* hexagonal PtIrLa (space group P-6m2): PET-OMat-S (machine-learned potential) V/N 22.8 A^3/atom
* monoclinic Ga2CuAgSe2Te2 (space group C2): PET-OMat-S+D3(BJ) (machine-learned potential) V/N 25.8 A^3/atom
* tetragonal ordered Cd0.4Hg0.4Zn0.2Se (space group I-4m2), -1% uniaxial strain along [001]: PET-OMAD-S (machine-learned potential) V/N 27.1 A^3/atom
* tetragonal VTiO4 (space group I-4m2), -0.75% biaxial strain in the (001) plane: PET-OMat-S (machine-learned potential) V/N 11.6 A^3/atom
* cubic CmSe2 (space group Fm-3m): rMS-RPBEl V/N 27.0 A^3/atom
* layered perovskite Sr2RuO4 (space group I4/mmm): DFT (r2SCAN) V/N 13.7 A^3/atom; vs observed: volume = 13.75 Å³/atom (diffraction)
* tetragonal ZnCuYLa (space group P4mm): DFT (r2SCAN) V/N 23.4 A^3/atom
* LaMn2Ge2N (space group Cmmm): hybrid DFT (HSE06) V/N 17.0 A^3/atom
* rhombohedral ordered Mg0.2Cd0.8S0.4Se0.6 (space group R3m): PET-OMat-S (machine-learned potential) V/N 27.7 A^3/atom
* ZrV2 (space group P6/mmm): hybrid DFT (HSE06) V/N 16.7 A^3/atom; vs observed: ZrV2 (Fd-3m): volume = 17.01 Å³/atom (diffraction)
* Pd4GeSi (space group P4/mmm): DFT (r2SCAN) V/N 15.9 A^3/atom
* triclinic C16H16N2S4 (space group P-1), at 4 GPa: r2SCAN+D3(BJ) V/N 8.8 A^3/atom
* triclinic C7H6N4S (space group P-1), at 0.5 GPa: r2SCAN+D4 V/N 10.3 A^3/atom; vs observed: C7H6N4S (P-1) at ambient pressure: volume = 11.13 Å³/atom (100 K, diffraction)
* tetragonal AcSbOSe2 (space group P4/nmm): SevenNet-l3i5+D3(BJ) (machine-learned potential) V/N 23.4 A^3/atom
* hexagonal In3MgSc5 (space group P63/mcm): DFT (r2SCAN) V/N 22.8 A^3/atom
* Ag3Pb2Si3P6 (space group I-43m): r2SCAN+rVV10 V/N 20.4 A^3/atom